At the HSE level, SrNiSi2 (space group P21/m) shows an average volume per atom of 18.1 Å3/atom.
According to r²SCAN, CaLaNiN (space group Cmcm) has an average volume per atom of 19.7 Å3/atom.
At the r2SCAN+rVV10 level, Sc4HfCu (space group P4/mmm) shows an average volume per atom of 21.8 Å3/atom.
At the HSE level, K2Li2SeTe (space group P4mm) shows an average volume per atom of 27.2 Å3/atom.
At the HSE level, Mo15Sn2Se19 (space group R-3c) (-2% (0001) biaxial strain) shows an average volume per atom of 21.7 Å3/atom.
According to r²SCAN, K2NiMnS4 (space group Fddd) has an average volume per atom of 24.4 Å3/atom.
According to r²SCAN, Sm7VO4Se8 (space group Pbam) has an average volume per atom of 22.1 Å3/atom. When it is measured, the volume is 21.67 Å³/atom (diffraction).
At the r²SCAN level, Bi2SnS4 (space group Pnma) shows an average volume per atom of 27.0 Å3/atom.
At the r2SCAN+U level, BaEr2CoO5 (space group Immm) shows an average volume per atom of 13.5 Å3/atom. In the lab, it shows a volume of 13.67 Å³/atom (diffraction).
At the GGA-PBEsol level, Heusler Cu2NiSn shows an average volume per atom of 13.3 Å3/atom. When it is measured, the volume is 13.26 Å³/atom (diffraction).
At the WC level, Ti2Sb (space group P63/mmc) shows an average volume per atom of 17.6 Å3/atom.
According to GGA-PBEsol, RuSi2 (space group P4/mmm) has an average volume per atom of 14.2 Å3/atom.